| formula | space group | system | expt. | theory | remark | result |
|---|---|---|---|---|---|---|
| Ca2MgPt4Al3 | P-4m2, tetragonal | neutral Ca monovacancy (V_Ca), vs. pure elements, 40 atoms/cell | - | BEEF-vdW | doubtful: it includes the strain energy of another functional's geometry | formation energy E_f 2.7 eV |
| La2NCl3 | Ibam | - | - | r2SCAN meta-GGA | - | electron polaron coupling constant α 6.53; Fröhlich α (holes) 6.49; mean longitudinal optical phonon energy 28 meV |
| CePuBr6 | C2/m, monoclinic | - | - | r2SCAN+rVV10 | - | electron mass 3° off the [101] direction 12 m_e; electron mass 3° off the [10−1] direction 40 m_e |
| La6Bi2As3Te | C2/m, monoclinic | - | - | r2SCAN+rVV10 | metallic, and in good metals electrons carry most of the heat | bulk/shear modulus ratio 1.71; P-wave velocity VP 4.06 km s⁻¹; vt 2.33 km s⁻¹; average sound velocity 2.59 km s⁻¹; Debye temp. 242 K; minimum lattice thermal conductivity 0.48 W/m·K |
| LaNbO4 | P2/c, monoclinic | - | LaNbO4 (C2/c): bulk modulus 111 GPa (high-pressure study to 3.3 GPa) | r2SCAN meta-GGA | - | band gap pressure coefficient 6.0 meV/GPa; calculated change in band gap per unit volumetric strain -0.84 eV; calculated slope of the minimum direct gap vs. ln(V/V0) -1.25 eV; bulk modulus (K) 140 GPa |
| HfZr3O8 | P-1 | - | - | r2SCAN meta-GGA | - | cV(298 K) 0.388 J/g·K |
| KRbNa2S2 | P4mm, tetragonal | - | - | DFT (PBEsol) | - | θD from the mean sound velocity 255.2 K |
| Pb2ZnCl6 | C2/c, monoclinic | - | - | r2SCAN+rVV10 | - | E above hull 49 meV per atom; cohesive energy 3.15 eV atom⁻¹; mass density 4.81 g/cm3; formation energy per atom including spin-orbit coupling -1.330 eV atom⁻¹ |
| HfWC2 | R-3m, rhombohedral | - | - | r2SCAN meta-GGA | - | V/N 11 Å³ per atom |
| ScPdPtIn | F-43m | - | - | r2SCAN meta-GGA | - | Drude plasma frequency 6.01 eV; √⟨v_F²⟩ 7.31 ×10⁵ m/s; bulk resistivity × electron mean free path 10.1 ×10⁻¹⁶ Ω m² |
| Ag3PS4 | P-43n, cubic | electrons as charge carriers | - | r2SCAN + SOC | - | Seebeck coefficient at 300 K and a carrier concentration of 1e+18 cm⁻³ -310 μV K⁻¹; Seebeck coefficient at 300 K and a carrier concentration of 1e+19 cm⁻³ -134 μV K⁻¹; Seebeck coefficient at 300 K and a carrier concentration of 1e+20 cm⁻³ -37 μV K⁻¹ |
| La2RhAgBi4 | P-4m2, tetragonal | - | - | r2SCAN+rVV10 | - | spectral reflectance R(λ) at 450 nm 42 %; spectral reflectance R(λ) at 550 nm 49 %; spectral reflectance R(λ) at 633 nm 50 %; spectral reflectance R(λ) at 650 nm 49 % |
| Li2HgSiO4 | I-42m, tetragonal | - | - | HSE06 hybrid DFT | - | calculated band-gap energy 2.7 eV |
| CuAl2-type FeGe2 | - | Cr incorporated on the Ge sublattice (Cr_Ge), 1 out of 16 | - | PBEsol+DMFT | - | maximum long-time d-shell magnetic moment in the paramagnetic phase 2.884 μ_B; max. instantaneous d moment 3.296 μ_B |
| Y2CoPtSi4 | Amm2, orthorhombic | - | - | r2SCAN meta-GGA | - | calculated band gap including spin-orbit coupling 0.00 eV |
| VO(SO4)·5H2O | Pmn21 | - | VOSO4(H2O)5 (minasragrite, P21/c): density 2.03 g/cm³ | r2SCAN+U+rVV10 | - | E above hull 1 meV per atom; mass density 2.12 g/cm3 |
| MgZn5S6 | P3m1, trigonal | - | - | DFT (PBEsol) | - | CBM effective mass 0.18 m_e |
| amorphous Y2O3 | - | Cl incorporated on the O site (Cl_O), mean of the individual site values, EF at the valence band top, Δμ = 0 relative to the Cl2 and O2 molecules | - | HSE06 hybrid DFT | this method failed its lab check; a learned potential made the glass; the carrier often lies away from the defect | formation energy in charge state 0 3.68 eV; formation energy in charge state -1 8.31 eV |
| MgAl2S4 | R-3m | at 600 K | - | r2SCAN+rVV10 | - | v_median of heat carriers along the axis of smallest κ 2.3 km s⁻¹; median phonon lifetime (heat-carrying modes, minimum-κ direction) 120 ps |
| NiRe2O8 | C2/m, monoclinic | - | - | r2SCAN+U+rVV10 | - | nickel electric field gradient (Vzz) -0.89 ×10²¹ V/m²; (Vxx − Vyy)/Vzz at the Ni site 0.16; absolute value of eQV_zz/h at the nickel nucleus 3.49 MHz; highest zero-field quadrupole resonance frequency of the Ni nuclei 1.75 MHz; rhenium electric field gradient (Vzz) 7.88 ×10²¹ V/m²; (Vxx − Vyy)/Vzz at the Re site 0.99 |
| CaMnSiO4 | Pnma, orthorhombic | at a temperature of 300 K | - | r2SCAN+U | - | a-axis phonon thermal conductivity κph 3.6 W/m·K; lattice thermal conductivity along the b axis 5.3 W/m·K; κ_lat (c axis) 5.3 W/m·K |
| BaCuS3 | P21 | at 300 K | - | r2SCAN+rVV10 | - | phonon frequency below which 50% of the heat is carried 35 cm^-1; phonon frequency below which 90% of the heat is carried 77 cm^-1 |
| C | P6_3/mmc, hexagonal | - | - | r2SCAN+rVV10 | - | exfoliation energy 22.4 meV/Å²; layer exfoliation energy (ΔE_exf) 58 meV per atom; monolayer work function 4.26 eV; layer thickness z_max − z_min from atomic coordinates 0 Å; single-layer strain on separation from the parent crystal 0.0 % |
| K2BiPaO6 | Fm-3m, cubic | - | - | r2SCAN meta-GGA | - | ΔEf -2.4 eV atom⁻¹ |
| AgPdSn2 | P4/mmm, tetragonal | - | - | r2SCAN meta-GGA | - | mass density 9.153 g/cm3; average nearest-neighbour interatomic distance 2.948 Å; lattice constant a 3.230 Å; c-axis length 7.856 Å; average distance from the Pd site to its 12 nearest neighbors 2.996 Å |
| TiCoPtAl | F-43m, cubic | - | - | r2SCAN meta-GGA | - | local magnetic moment on Ti 0.15 μ_B; local magnetic moment on Co 1.69 μ_B; local magnetic moment on Pt 0.20 μ_B |
| Ir3Ge7 | Im-3m | - | - | DFT (PBEsol) | - | mass density 11.03 g/cm3; energy above the convex hull of competing phases -39 meV per atom; D(EF) 0.09 per eV per atom |
| Zn2B2O5 | P-1, triclinic | - | - | r2SCAN meta-GGA | - | average Bader volume of Zn 9.0 Å^3; average Bader volume of B 1.5 Å^3; average Bader volume of O 13.2 Å^3 |
| Mn3Si | Pm-3n, cubic | - | Mn3Si (Fm-3m): formation enthalpy -103 kJ/mol (298 K) | DFT (PBEsol) | - | ΔEf -0.3 eV atom⁻¹ |
| Li6ZnGe2 | P3m1 | - | - | r2SCAN meta-GGA | - | V/N 15 Å³ per atom |
| Na2U2ZrS6 | C2/m, monoclinic | - | - | r2SCAN meta-GGA | - | U 6d PDOS at EF (states/eV/U atom) 0.049; U 5f PDOS at EF (states/eV/U atom) 0.46; Zr 4d PDOS at EF (states/eV/Zr atom) 0.086; S 3p PDOS at EF (states/eV/S atom) 0.025 |
| MgZr2Rh3 | Cmmm | - | - | r2SCAN meta-GGA | - | nearest-neighbour bond length d(Zr–Rh) 2.73 Å; nearest-neighbour bond length d(Mg–Rh) 2.80 Å |